DFT results

* Ir2RhTa [P4/mmm]: DFT-PBEsol lowest q = 0 optical phonon frequency ν_opt (minus sign if imaginary) 128.5 cm^-1, mean linear expansion coefficient α at 300 K 6.181 ppm/K, average Grüneisen parameter at 300 K 2.278, Cp at 300 K 97.28 J/(mol K), S_298.15 133.88 J/(mol K)
* Ga2IrNi9 [P4/mmm]: DFT-r2SCAN energy above the convex hull 17 meV atom⁻¹, E_coh per atom 4.73 eV atom⁻¹, DOS at the Fermi level 0.91 per eV per atom, bare electronic specific heat coefficient γ 25.7 mJ/(mol K²), crystal density 10.56 g/cc, formation energy E_f calculated with spin–orbit coupling (SOC) -0.176 eV atom⁻¹
* Zr4CuZn [P4/mcc]: DFT-r2SCAN energy above the convex hull 21 meV atom⁻¹, E_coh per atom 4.84 eV atom⁻¹, DOS at the Fermi level 1.19 per eV per atom, bare electronic specific heat coefficient γ 16.86 mJ/(mol K²), crystal density 7.01 g/cc
* PtHg4 [Im-3m]: DFT-r2SCAN energy above the convex hull 0.0 meV atom⁻¹, E_coh per atom 1.66 eV atom⁻¹, DOS at the Fermi level 0.21 per eV per atom, bare electronic specific heat coefficient γ 2.45 mJ/(mol K²), crystal density 13.35 g/cc, formation energy E_f calculated with spin–orbit coupling (SOC) -0.174 eV atom⁻¹; vs measured: formation enthalpy = -82 kJ/mol (quoted)
* TiSi2-type Al2Ru: DFT-r2SCAN heat capacity Cv at 50 K 6.6 J/(mol K), heat capacity Cv at 100 K 27.3 J/(mol K), heat capacity Cv at 200 K 54.0 J/(mol K), heat capacity Cv at 298 K 63.9 J/(mol K), heat capacity Cv at 600 K 72.0 J/(mol K), heat capacity Cv at 1000 K 73.8 J/(mol K); vs measured: heat capacity = 62.01 J/(mol K) (orthorhombic TiSi2 type, ceramic, 300 K, laser flash)
* Pd6CuGa2 [P42/mnm]: DFT-r2SCAN energy above the convex hull 11 meV atom⁻¹, E_coh per atom 4.27 eV atom⁻¹, DOS at the Fermi level 0.40 per eV per atom, bare electronic specific heat coefficient γ 8.37 mJ/(mol K²), crystal density 10.9 g/cc
* Mo2CaO4 [Fd-3m]: r2SCAN+U heat capacity Cv at 50 K 18.2 J/(mol K), heat capacity Cv at 100 K 51.8 J/(mol K), heat capacity Cv at 200 K 107.8 J/(mol K), heat capacity Cv at 298 K 136.5 J/(mol K), heat capacity Cv at 600 K 163.8 J/(mol K), heat capacity Cv at 1000 K 170.8 J/(mol K)
* Zn3PdBa [Pm-3m]: DFT-r2SCAN energy above the convex hull 74 meV atom⁻¹, E_coh per atom 2.46 eV atom⁻¹, DOS at the Fermi level 0.37 per eV per atom, bare electronic specific heat coefficient γ 4.30 mJ/(mol K²), crystal density 6.24 g/cc